First-principles data

1. Co1 Si3 Th1 [I4mm]: r2SCAN meta-GGA C_abs/V of a small sphere in water (400–700 nm) 10 μm²/μm³, C_abs/V of a small sphere in water (700–1350 nm) 4.0 μm²/μm³
2. braunite Mn7SiO12: r2SCAN+U shear modulus 66 GPa, Young's modulus E 178 GPa
3. Ba2 O8 Sr1 V2 [R3m]: r2SCAN meta-GGA rate of change of the band gap with pressure 14.6 meV/GPa, theoretical volumetric deformation potential of the energy gap -1.18 eV, theoretical change in the smallest direct energy gap per unit volumetric strain -1.10 eV, bulk modulus −V(∂P/∂V) 80.8 GPa
4. Bi2 O7 Ti2 [C2/m]: r2SCAN meta-GGA n(Bi 6s) per atom summed over filled states 1.7, occupied Bi 6s band centre relative to the VBM -8.10 eV, n(Bi 6p) per atom summed over filled states 1.3, occupied Bi 6p band centre relative to the VBM -3.94 eV, n(Ti 3d) per atom summed over filled states 2.0, occupied Ti 3d band centre relative to the VBM -3.18 eV
5. Ga2 Ru1 Sc1 [Fm-3m]: r2SCAN meta-GGA Drude plasma frequency 5.13 eV, rms electron group velocity at E_F 6.18 ×10⁵ m/s, ρ_0λ product 11.9 ×10⁻¹⁶ Ω m²
6. Al2 Y1 Zn3 [P6/mmm]: HSE06 hybrid DFT formation energy per atom -0.24 eV per atom
7. Bi2 O1 S2 [P4/nmm], (100) slab, terminated by Bi2 O1 S2 over Bi2 O1 S2, from the bulk band edges: r2SCAN+rVV10 E_vac − E_CBM 4.08 eV
8. P2 S6 Sb1 Tl1 [P21], As_{S} defect, site 2a: 0.17 0.41 0.52: r2SCAN+rVV10 with HSE06 band edges transition level ε(−1/−2) measured from the VBM 2.26 eV, transition level ε(−1/−2) measured down from the CBM 0.37 eV, transition level ε(−2/−3) measured from the VBM 2.28 eV, transition level ε(−2/−3) measured down from the CBM 0.35 eV
9. Lu1 N4 O2 Sc1 Ta2 [Fmm2]: r2SCAN meta-GGA atomic volume 12.0 Å3/atom
10. Rb3TeF [Pm-3m], +3% biaxial strain in the (001) plane, other dimensions held: r2SCAN meta-GGA strain energy per atom 8.818 meV atom⁻¹, mean in-plane stress σ_∥ (positive = tensile) 1.287 GPa
11. Cr1 Sn2 Ti6 [P-62m]: r2SCAN meta-GGA n(Ti 3d) per atom summed over filled states 2.9, occupied Ti 3d band centre relative to E_F -1.34 eV, n(Cr 3d) per atom summed over filled states 5.2, occupied Cr 3d band centre relative to E_F -2.05 eV, n(Sn 5s) per atom summed over filled states 1.4, occupied Sn 5s band centre relative to E_F -7.98 eV
12. In1 N2 Y1 [I41/amd]: DFT-LDA atomic volume 13.1 Å3/atom
13. Ag2 Cd1 I4 [I-42m], holes: HSE06 + SOC S at carrier concentration 1e+18 cm⁻³ and T = 900 K 683 uV/K, S at carrier concentration 1e+19 cm⁻³ and T = 900 K 485 uV/K, S at carrier concentration 1e+20 cm⁻³ and T = 900 K 291 uV/K, S at carrier concentration 1e+21 cm⁻³ and T = 900 K 120 uV/K
14. Ni8 Zr1 [I4/mmm]: r2SCAN meta-GGA C11 332 GPa, C12 104 GPa, C13 160 GPa, C33 281 GPa, C44 116 GPa, C66 52.5 GPa
15. Rh1 Te1 [P21/c]: r2SCAN meta-GGA free-carrier plasma energy without interband screening 2.74 eV, minimum unscreened plasma energy over polarizations 2.38 eV, lowest bulk plasmon energy 19.66 eV, percentage of solar radiation absorbed by an opaque slab 46 %, daylight transmittance of a 10 nm film 23 %, hyperbolic bandwidth 0.00 eV
16. CuZn(OH)3Cl [P21/m]: r2SCAN+rVV10 rate of change of the band gap with pressure 4.6 meV/GPa, theoretical volumetric deformation potential of the energy gap -0.20 eV, theoretical change in the smallest direct energy gap per unit volumetric strain -0.40 eV, d ln μ/d ln V of the magnetic moment μ 0.05, bulk modulus −V(∂P/∂V) 42.5 GPa
17. ordered Cd0.5Zn0.5Se [Pmn21], V_{Se} defect, site 2a: 0 0.1 0.61: HSE06 hybrid DFT transition level ε(+2/0) measured from the VBM 0.73 eV, transition level ε(+2/0) measured down from the CBM 1.12 eV
18. CaYCuTeSe2 [Cmcm], Se on Te's site, in the growth that favours it most: r2SCAN+rVV10 with HSE06 band edges formation energy at the VBM for charge state 0 0.12 eV
19. AuNiF6 [P3]: PET-OMat-S (machine-learned potential) bulk elastic modulus 23 GPa
20. CrVO4-type InVO4: r2SCAN meta-GGA lattice constant a 5.745 Å, unit cell dimension b 8.523 Å, c-axis lattice parameter 6.645 Å, density ρ 4.691 g cm⁻³, mean nearest-neighbour distance 1.776 Å, shortest center-to-vertex distance in the V coordination polyhedron 1.659 Å [measured: a = 5.765, b = 8.542, c = 6.592 Å (diffraction, on the paper's own axes); InVO4 (phase not stated): density = 4.61 g/cm³ (crystalline phase)]
21. Ba2 Cr2 O13 Ti4 [C2/m]: r2SCAN+U electron effective mass 6.80 m0
22. CoNi7Pt4 [P-1]: r2SCAN meta-GGA Fermi-level DOS projected onto Co 3d orbitals (per eV per Co atom) 1.03, Fermi-level DOS projected onto Ni 3d orbitals (per eV per Ni atom) 0.97, Fermi-level DOS projected onto Pt 5d orbitals (per eV per Pt atom) 0.48
23. Be1 Cd2 O3 [Imm2]: mBEEF formation energy per atom -1.63 eV per atom
24. Zr6RhIn [R-3]: r2SCAN meta-GGA principal component of the electric field gradient at the zirconium site 8.61 ×10²¹ V/m², asymmetry parameter of the electric field gradient at Zr 0.67, magnitude of C_Q(Zr) 36.7 MHz, highest pure quadrupole resonance frequency of zirconium 10.2 MHz, principal component of the electric field gradient at the rhodium site 0.69 ×10²¹ V/m², asymmetry parameter of the electric field gradient at Rh 0.00
25. B5 Na1 O9 Pb1 [P21/c], Bi_{Pb} defect: HSE06 hybrid DFT transition level ε(+1/0) measured from the VBM 3.93 eV, transition level ε(+1/0) measured down from the CBM 2.01 eV, transition level ε(0/−1) measured from the VBM 4.73 eV, transition level ε(0/−1) measured down from the CBM 1.21 eV
26. As4 Hf1 Ni4 Ti1 Zr1 [Pm]: r2SCAN meta-GGA C44 85.5 GPa, C55 66.7 GPa, C66 76.7 GPa, C15 -7.0 GPa, C25 -1.2 GPa, C35 -8.6 GPa
27. Sc2 Y1 [Cmcm]: r2SCAN meta-GGA N(E_F) 0.88 per eV per atom
28. B2 Ca1 Nb1 O6 [R-3]: r2SCAN meta-GGA theoretical band-gap energy 0.69 eV
29. Se4 V5 [C2/m]: r2SCAN meta-GGA shear modulus 42 GPa, Young's modulus E 102 GPa
30. As1 Lu1 O3 [R3m]: HSE06 hybrid DFT bulk elastic modulus 81 GPa
31. NbRuCuSn [F-43m]: r2SCAN meta-GGA n(Sn 5s) per atom summed over filled states 1.2, occupied Sn 5s band centre relative to the VBM -8.91 eV, n(Sn 5p) per atom summed over filled states 3.0, occupied Sn 5p band centre relative to the VBM -4.06 eV
32. F4 H8 N2 O1 V1 [Pna21]: HSE06 hybrid DFT largest sphere-integrated V moment magnitude 0.73 Bohr magnetons